compound, symmetry, system, theory, volume [Å³ per atom], lab value
Al4 As1 Ga2 P5, "Cm, no. 8", -, r²SCAN, 20.8, -
Ag1 Au1 In2 Pd1, "P3m1, no. 156", -, PET-OMat-S (machine-learned potential), 20.8, -
Cu2InGaS4, I-4, -1.5% uniaxial strain along [110], HSE06, 20.1, -
P1 Pt1 Ta4, "P4/mcc, no. 124", -, r²SCAN, 16.4, -
cubic VFeSb, -, +0.5% uniaxial strain along [001], r²SCAN, 15.9, -
Sr2PdSi, Amm2, -, r²SCAN, 28.6, -
Al1 Ca2 Ir2 Mg1, "Ibam, no. 72", -, r²SCAN, 20.7, -
Be2 S5 Sc1 Sm1, "Cm, no. 8", -, r2SCAN+rVV10, 18.3, -
Al3 P1 Sb2, "I-4m2, no. 119", at 6 GPa, PET-OMat-S (machine-learned potential), 24.6, -
La4 Mn1 Se7, "Cm, no. 8", -, r2SCAN+rVV10, 27.9, -
chalcopyrite MgSiN2, -, -, LDA, 10.4, -
Fe3 P1, "I-4, no. 82", -, r²SCAN, 11.4, -
Cr1 Cu2 O4, "I4_1/amd, no. 141", -, r2SCAN+U, 10.6, -
Fe1 Ir2 Mg1, "Fm-3m, no. 225", -, SOGGA, 13.6, -
Ga2 Pt2 Rh1, "Cmmm, no. 65", -, r²SCAN, 14.8, -
KTl2InBr6, R-3, -, r2SCAN+rVV10, 34.7, -
AuAg2Zn, P4/mmm, -, HISS, 16.8, -
Ti2PdPtZn2In2, P-4m2, -, HSE06, 16.5, -
Mn6 O19 Ra7, "C2/m, no. 12", -, r²SCAN, 14.2, -
I6 Pb1 Tl1 Y1, "P312, no. 149", -, MS-PBEl, 50.0, -
orthorhombic InS, -, -, LDA, 22.0, volume 23.29 Å³/atom (diffraction)
F6 Hf1 Li2, "P-31m, no. 162", at 9 GPa, PBEsol, 9.8, "F6 Hf1 Li2 (P-31m) at ambient pressure: volume 11.06 Å³/atom (293 K, diffraction)"
As1 Na2 O4 Y1, "P2/m, no. 10", -, r2SCAN+D3(BJ), 12.7, -
Li1 Na1 O2, "P6_3/mmc, no. 194", -, r2SCAN-L, 10.0, -